First-principles data

Compound & Symmetry & System & Functional & Result & experiment \\
\hline
barium bromide iodide (BaIBr) & No. 62 & start: r²SCAN & G₀W₀@r2SCAN & min. E_g^dir (G0W0, r2SCAN start) 5.65 eV; difference between the direct and fundamental band gaps (G0W0 from r2SCAN) 0.00 eV & band gap 5.58 eV (measured exciton peak) \\
ZrTiCS (11-20) surface & No. 160 & t_film = 6.7 Å & RPBE & DOS within ~0.2 eV of E_F 0.578 states/eV per atom & - \\
Sr3Sb2O2Te4 & No. 12 & - & HSE06 & calculated minimum vertical gap between the valence and conduction bands 1.78 eV & - \\
BaOs4P4H & Amm2 & no spin & r²SCAN & formation energy per atom -0.5 eV/atom & - \\
Sr2Cu2O5 & No. 55 & - & r²SCAN & net magnetization 0.0 Bohr magnetons per atom & - \\
Cs2HgO2 & I4/mmm & - & r²SCAN & mean atomic volume 28 Å³/atom & volume 27.46 Å³/atom (diffraction) \\
CsLiZrTe3 & Cmcm & - & r²SCAN & mass per unit volume 5.01 g/cc; formation energy with respect to competing phases 8 meV per atom; atomisation energy per atom 3.67 eV/atom & - \\
AuCuGe2 & P-3m1 & - & GGA-PBEsol & mass per unit volume 9.918 g/cc; mean NN distance 2.528 angstrom; unit cell dimension a 3.897 angstrom; lattice parameter c 5.164 angstrom; average Ge-site bond length (6 nearest neighbors) 2.599 angstrom & - \\
CaZr2N2 & No. 166 & - & r²SCAN & net magnetization 0.2 Bohr magnetons per atom & - \\
Zr2Au & No. 139 & - & GGA-PBE & mass per unit volume 9.85 g/cc; formation energy with respect to competing phases 0 meV per atom; atomisation energy per atom 5.58 eV/atom; total density of states (TDOS) at E_F 0.49 per eV per atom & - \\
CsLi4Cl5 & No. 26 & - & r²SCAN & mean atomic volume 23 Å³/atom & - \\
InAl2As2Sb & I-4m2 & on the lattice of InAl2P2Sb & GGA-PBEsol & mean NN distance 2.479 angstrom; average As-site bond length (4 nearest neighbors) 2.501 angstrom & - \\
NaPt2Al & No. 139 & - & r²SCAN & mean atomic volume 15 Å³/atom & - \\
α-quartz silicon(IV) oxide (0001) surface & - & t_film = 11.0 Å & PW91 & E_vac − E_CBM 4.3 eV & SiO2 (amorphous): surface electron affinity 0.9 eV (300 K, approximate) \\
rocksalt strontium monoxide & No. 225 & - & HSE06 & calculated E_g^dir 5.019 eV & smallest direct gap 5.79 eV (NaCl structure, 2 K, at X) \\
MgCd2Zn3O6 & R3 & - & GGA-PBEsol & calculated width of the largest electronic gap close to E_F 0.560 eV; calculated energy gap between occupied and unoccupied states 0.560 eV & - \\
Cs2Zn3S4 & No. 21 & - & GW (G₀W₀@r2SCAN) & calculated energy band gap 4.2 eV & - \\
KSnP & P63/mmc & - & r²SCAN & calculated energy band gap 0.0 eV & - \\
Sc2Sb & P4/nmm & - & r²SCAN & bulk modulus B 77 GPa & - \\
RbYO2 & R-3m & - & r2SCAN+rVV10 & net magnetization 0.0 Bohr magnetons per atom & - \\
LuYCl6 & R3 & - & DD-r2SCANH with spin-orbit coupling & difference between the lowest direct and fundamental band gaps (E_dir − E_g) in DD-r2SCANH 0.18 eV & - \\
Pr2Zn6Ge3 & No. 189 & - & r²SCAN & mass per unit volume 7.18 g/cc; formation energy with respect to competing phases -18 meV per atom; total density of states (TDOS) at E_F 0.12 per eV per atom & - \\
rocksalt magnesium monoxide & - & - & B3LYP & calculated energy band gap 6.9 eV & band gap 7.77 eV \\
Ra3BaPt2 & No. 160 & - & anisotropic Eliashberg theory in PBEsol & T_c obtained by solving the anisotropic Eliashberg equations 0.0 K & - \\